Calculations on the calcium lead telluride CaPbTe2 (space group #123) with r2SCAN+rVV10 yield an enthalpy of formation of -1.20 eV atom⁻¹.

With r2SCAN+U, we obtain for the (01-1) facet of calcium cobalt oxide Ca2Co3O8 (space group #2) (O-terminated, with O and CaCo beneath) a calculated band gap energy at the crystal face of 1.25 eV.

With r2SCAN+rVV10, we obtain for manganese gallium selenide (MnGa2Se4) (space group #111) an effective mass of conduction electrons within the a–b plane of 0.20 m₀ and an electron effective mass along the c axis of 0.26 m₀.

With DFT (r2SCAN), we obtain for MnNi3Zn4 intermetallic (space group #71) (remark: metallic, and in good metals electrons carry most of the heat) a K/G of 2.70, a longitudinal wave velocity of 5.10 km/s, a transverse acoustic velocity of 2.54 km/s, an average sound velocity of 2.85 km/s, a Debye temperature (ΘD) of 368 K and a minimum lattice thermal conductivity of 1.1 W/(m K).

With r2SCAN+SOC, we obtain for ReO3Cl (space group P21/c) a magnitude of the valence-band spin splitting of 0.00 meV, a spin-splitting coefficient αVB of 0.00 eV Å, an energy separation of the spin-split conduction bands of 0.00 meV and a conduction-band spin-splitting constant α of 0.00 eV Å.

With DFT (r2SCAN), we obtain for Mg6Rh5Au intermetallic (space group #65) a G of 61 GPa and a tensile modulus of 157 GPa.

With r2SCAN+rVV10, we obtain for HgAlSe2 (space group I4/mcm) a first-neighbor distance r(Al–Se) of 2.40 Å and a first-neighbor distance r(Hg–Se) of 3.01 Å.

With MACE-MPA-0 (machine-learned potential), we obtain for the magnesium mercury oxide Mg2HgO3 (space group #12) an enthalpy of formation of -1.85 eV atom⁻¹.

Calculations on MnPd5Al2 intermetallic (space group #139) with DFT (r2SCAN) yield a net magnetic moment μ of 0.00 μB per atom.

With HSE06+SOC, we obtain for holes in Na3SnSi3O9F (space group C2/m) (remark: The holes are so heavy that they may hop rather than move in bands, which the calculation assumes) a thermopower at room temperature for a doping level of 1e+18 cm⁻³ of 697 uV/K, a thermopower at room temperature for a doping level of 1e+19 cm⁻³ of 498 uV/K, a thermopower at room temperature for a doping level of 1e+20 cm⁻³ of 301 uV/K and a thermopower at room temperature for a doping level of 1e+21 cm⁻³ of 104 uV/K.

Calculations on Ca2Ni4InSn3 intermetallic (space group #115) with DFT (r2SCAN) yield a zz component of the Ca electric-field-gradient tensor in its principal axis system of 0.48 ×10²¹ V/m², a Ca quadrupolar asymmetry parameter ηQ of 0.34, a modulus of the calcium nuclear quadrupole coupling e²Qq/h of 0.472 MHz, a highest NQR transition frequency for Ca of 0.100 MHz, a zz component of the In electric-field-gradient tensor in its principal axis system of -2.51 ×10²¹ V/m² and an In quadrupolar asymmetry parameter ηQ of 0.00.

Calculations on the barium palladium zirconium selenide Ba2PdZrSe5 (space group #36) with r2SCAN+rVV10 yield an average net Bader charge per Ba atom of 1.42 e, an average net Bader charge per Pd atom of 0.02 e, an average net Bader charge per Zr atom of 2.02 e and an average net Bader charge per Se atom of -0.98 e.

Calculations on Y vacancy in Y2TeSe2 (space group Immm) with r2SCAN+rVV10 with HSE06 band edges yield a zero-phonon line (ZPL) for electron capture at q = -2 of 1.16 eV, a relaxation energy for electron capture in charge state -2 of 0.40 eV, a mean phonon energy of the q → q − 1 electron-capture transition with q = -2 of 19 meV, a lower limit on the Huang–Rhys factor for electron capture by a center of charge -2 of 20.7, a classical barrier height Eb for radiationless electron capture at defect charge -2 of 0.36 eV and a free-to-bound emission peak (radiative electron capture, initial q = -2) of 0.76 eV.

Calculations on MgMnC2O6 (space group #148) with r2SCAN+U yield a stiffness matrix element C11 of 243 GPa, a stiffness matrix element C12 of 85.2 GPa, a stiffness matrix element C13 of 69.3 GPa, a stiffness matrix element C33 of 141 GPa, a stiffness matrix element C44 of 49.1 GPa and a stiffness matrix element C14 of 18.9 GPa.

With r2SCAN+SOC, we obtain for holes in K3Ta3O6(BO3)2 (space group P-62m) (remark: The holes are so heavy that they may hop rather than move in bands, which the calculation assumes) a thermopower at 900 K for a doping level of 1e+18 cm⁻³ of 872 uV/K, a thermopower at 900 K for a doping level of 1e+19 cm⁻³ of 674 uV/K, a thermopower at 900 K for a doping level of 1e+20 cm⁻³ of 476 uV/K and a thermopower at 900 K for a doping level of 1e+21 cm⁻³ of 280 uV/K.

Calculations on the In0.375Ga0.625As/In0.25Al0.6875Ga0.0625As heterojunction on a (001) In0.375Ga0.625As substrate with HSE06+SOC yield an electron barrier from In0.375Ga0.625As into In0.25Al0.6875Ga0.0625As of 0.753 eV, a hole barrier from In0.375Ga0.625As into In0.25Al0.6875Ga0.0625As of 0.355 eV, a calculated bandgap of In0.375Ga0.625As of 0.743 eV and a calculated bandgap of In0.25Al0.6875Ga0.0625As of 1.85 eV.

Calculations on Ni2SbTe (space group #187) with the RPA on formation and cohesion (on r2SCAN's orbitals) yield a RPA cohesive energy of 3.60 eV atom⁻¹ and a ΔEf^RPA of -0.23 eV atom⁻¹.

With DFT (r2SCAN), we obtain for SnRhSbO6 (space group #102) a ∂Eg/∂p of 31.8 meV/GPa, a calculated slope of Eg versus the natural logarithm of volume of -6.97 eV, a calculated volume deformation potential of the minimum direct band gap of -5.59 eV and a bulk modulus B of 219 GPa.

With r2SCAN+rVV10, we obtain for the Nb(110)/CaTiSiO5(100) interface a shortest nearest-neighbor distance across the interface of 2.16 Å and a dipole potential step across the interface of 0.846 eV.

With DFT (r2SCAN), we obtain for Remeika phase Sn13Rh4Nd3 an average Bader volume per Nd atom of 20.8 Å³, an average Bader volume per Rh atom of 20.8 Å³ and an average Bader volume per Sn atom of 24.4 Å³.

With r2SCAN+rVV10, we obtain for the copper zinc telluride CuZnTe2 (space group #122) a modulus of the zinc nuclear quadrupole coupling e²Qq/h of 0.285 MHz, a highest NQR transition frequency for Zn of 0.085 MHz, a zz component of the Te electric-field-gradient tensor in its principal axis system of -2.75 ×10²¹ V/m² and a Te quadrupolar asymmetry parameter ηQ of 0.96.

With hybrid DFT (HSE06), we obtain for Sr2Ca2MgIn3 (space group R3m) an average DOS within approximately ±0.4 eV of the Fermi level of 0.444 states/eV per atom, a shear modulus (VRH average) of 19.51 GPa, an aggregate Young's modulus Y (VRH) of 48.03 GPa, a polycrystalline Poisson's ratio ν (Hill average) of 0.231, an aggregate compressional wave velocity VP of 3.693 km/s and a speed of sound (shear waves, polycrystal) of 2.184 km/s.

With r2SCAN+rVV10, we obtain for C24H20AsI (space group #82) a V/N of 10.4 Å3/atom. As measured, it has a volume of 11.09 Å³/atom (294 K, diffraction).

With DFT (r2SCAN), we obtain for plutonium trioxide (PuO3) (space group #221) an abs(m_spin) on Pu (SOC) of 1.97 μ_B, an abs(m_spin) on O (SOC) of 0.18 μ_B and a total spin moment (SOC included) of 1.84 μB per formula unit.

With r2SCAN+rVV10 with HSE06 band edges, we obtain for Zn2SnO4(100) [spinel (110)]/La2O2Te(103) a hole barrier from Zn2SnO4 into La2O2Te of -2.67 eV and an electron barrier from La2O2Te into Zn2SnO4 of -2.47 eV.

With DFT (PBEsol), we obtain for LaBaS2F (space group #129) (+1% biaxial strain in the (100) plane) an E(ε) − E(0) of 1.507 meV atom⁻¹ and a half-trace of the in-plane stress tensor (compression negative) of 0.956 GPa.

Calculations on the chromium vanadium sulfide Cr2VS4 (space group #12) with DFT (r2SCAN) yield an upper limit of the phonon spectrum of 392 1/cm, a maximum ωLO(Γ) of 392 1/cm, an average phonon wavenumber of 253 1/cm, a Debye temperature θD from the average phonon frequency of 485 K and a zero-point energy (ZPE) of 47.0 meV atom⁻¹.

With DFT (r2SCAN), we obtain for Al3NAs2 (space group #119) a V/N of 17.7 Å3/atom.

Calculations on Sb in contact with Si(111) with r2SCAN with HSE06 band edges yield an Ec − EF at the interface of 0.35 eV and an EF − Ev at the interface of 0.77 eV. In the lab, Sb on Si shows a Schottky barrier for electrons of 0.3 eV (100 to 200 K, n-type, polycrystalline contact, (111) and (100) faces, C-V) and a Schottky barrier for holes of 0.6 eV (single crystal, (111) face, p-type Si, Sb thickness in monolayer regime, synchrotron core-level spectroscopy).

Calculations on In substituting for Ta (InTa) in amorphous tantalum-oxygen (28.6 at.% Ta and 71.4 at.% O) (mean over sites) with hybrid DFT (HSE06) (remark: this method failed its lab check; a learned potential made the glass) yield an acceptor ionization energy (-1/0) of 2.31 eV, a transition level ε(-1/0) measured down from the CBM of 2.57 eV, a transition level ε(-2/-1) measured from the VBM of 1.47 eV, a transition level ε(-2/-1) measured down from the CBM of 3.41 eV, a transition level ε(-3/-2) measured from the VBM of 4.76 eV and a transition level ε(-3/-2) measured down from the CBM of 0.13 eV.

With DFT (r2SCAN), we obtain for the calcium gallium fluoride CaGaF6 (space group #225) a net magnetic moment μ of 0.12 μB per atom.

Calculations on a-Ge–Te–Se (24 at.% Ge, 21 at.% Te and 55 at.% Se) with r2SCAN+rVV10 (remark: a learned potential made the glass) yield a volumetric mass density of 4.54 g cm⁻³.